Simulation summary

## HgTe₂Zr (space group No. 194)
DFT (r2SCAN) results
magnetic moment: 0.0 μB/atom

## AlSb:Ge ([Ge] = 10^19.3 cm⁻³, growth temperature 900 °C, anion share 1)
VASP (PBEsol with hybrid band edges) results
log10 of the holes per cm³: 18.47
log10 of the solubility per cm³: 20.16
supersaturation: -0.203 eV

## AgCsMoO₄ (space group No. 82)
DFT (r2SCAN) results
electronic permittivity: 3.09
lowest optical vibration at Γ: 48 cm⁻¹
highest vibration at Γ, with the longitudinal shift: 890 cm⁻¹

## AlB2-type VB2 (space group P6/mmm)
DFT-PBEsol results
resistivity from phonons at 300 K (in the basal plane): 8.398 μΩ cm
resistivity from phonons at 300 K (along c): 6.304 μΩ cm
electron-phonon coupling constant λ: 0.306
electrons' mean free path at 300 K: 9.912 nm
measured: resistivity = 13 μΩ cm (295 K, handbook value), resistivity = 16 μΩ cm (AlB2 type, 293 K)

## HgK₂Se₄Sn (space group No. 121), start: r²SCAN
GW (G0W0@r2SCAN) results
calculated band gap: 2.9 eV
measured: HgK2Se4Sn (tetragonal): band gap = 2.01 eV

## CsRbKTe3 (space group Amm2)
r2SCAN+rVV10 results
formation energy: -1.0 eV/atom

## AlF₆LiRb₂ (space group No. 164)
DFT (r2SCAN) results
formation energy: -3.4 eV/atom

## Al₃Be₂IrTh₃ (space group No. 189)
DFT (r2SCAN) results
formation energy: -0.5 eV/atom

## CdLuPt₂ (space group No. 225)
DFT (r2SCAN) results
magnetic moment: 0.0 μB/atom

## wurtzite MgSe
PET-OMAD-S (machine-learned potential) results
mean lattice thermal conductivity at 300 K: 12.35 W/(m K)
lattice thermal conductivity across the c axis at 300 K: 11.71 W/(m K)
lattice thermal conductivity along the c axis at 300 K: 13.62 W/(m K)
mean lattice thermal conductivity at 300 K with a single isotope of each element: 12.98 W/(m K)

## WMoS4 (space group P-6m2), neutral Mo vacancy, 24-atom cell
rev-vdW-DF2 results
remark: doubtful: the moment doesn't fit the electron count, so bands are partly filled on this k-mesh
net spin moment of the cell: 1.816 μB
largest spin moment on one atom: 0.240 μB

## Li2ReO4 (space group Cmce)
DFT (r2SCAN) results
density: 6.14 g/cm³
cohesive energy: 5.14 eV/atom

## MoTaTi (space group No. 156)
DFT-PBEsol results
elastic constant C33: 263.0 GPa
elastic constant C44: 84.65 GPa
Drude plasma energy (mean over directions): 5.044 eV
Drude plasma energy (in the basal plane): 4.515 eV
Drude plasma energy (along c): 5.964 eV
resistivity times mean free path, ρλ (mean over directions): 7.925 10⁻¹⁶ Ω m²

## Cd₃SSeTe (space group No. 44)
DFT-PBE results
volume: 31 Å³/atom

## Fe₂Na₄O₅ (space group No. 12)
DFT (r2SCAN) results
largest atomic moment: 3.49 μB
magnetisation: 0.00 T
lead of parallel spins over the best other order: -233 meV per magnetic atom

## BrO₃TiY (space group No. 12)
DFT (r2SCAN) results
density: 4.65 g/cm³
energy above competing phases: -5 meV/atom
cohesive energy: 6.39 eV/atom

## ilmenite-type KO₃Sb
DFT-PBEsol results
elastic constant C33: 88.06 GPa
elastic constant C44: 23.67 GPa
Poisson's ratio (Hill average): 0.295
longitudinal speed of sound in a polycrystal: 5.117 km/s
transverse speed of sound in a polycrystal: 2.761 km/s
elastic Debye temperature: 368.2 K

## ordered GeS₀.₅Te₀.₅ (space group No. 160), ε_biax = -0.5% in the (0001) plane
rev-vdW-DF2 results
electron effective mass: 0.34 m_e

## Cl₄ILi (space group No. 2)
r2SCAN+rVV10 results
lowest optical vibration at Γ: 79 cm⁻¹
highest vibration at Γ, with the longitudinal shift: 386 cm⁻¹
total width of the hyperbolic ranges: 249 cm⁻¹
lowest polar vibration: 92 cm⁻¹

## Os₃TaTm₂ (space group No. 194), non-spin-polarized
DFT-PBE results
volume: 19 Å³/atom

## CoK₃O₄ (space group No. 121)
DFT (r2SCAN) results
calculated least direct gap: 1.15 eV

## alpha-Ti, 9 GPa
MEAM (force field) results
volume: 16 Å³/atom
measured: Ti (P63/mmc) at ambient pressure: volume = 17.66 Å³/atom (diffraction)

## Sn2SSe (space group P21/m), sheet, 2 layers
rev-vdW-DF2 results
remark: doubtful
cleavage energy: 0.5 J/m2

## MnO₆Ra₂Re (space group No. 166)
DFT (r2SCAN) results
formation energy: -2.4 eV/atom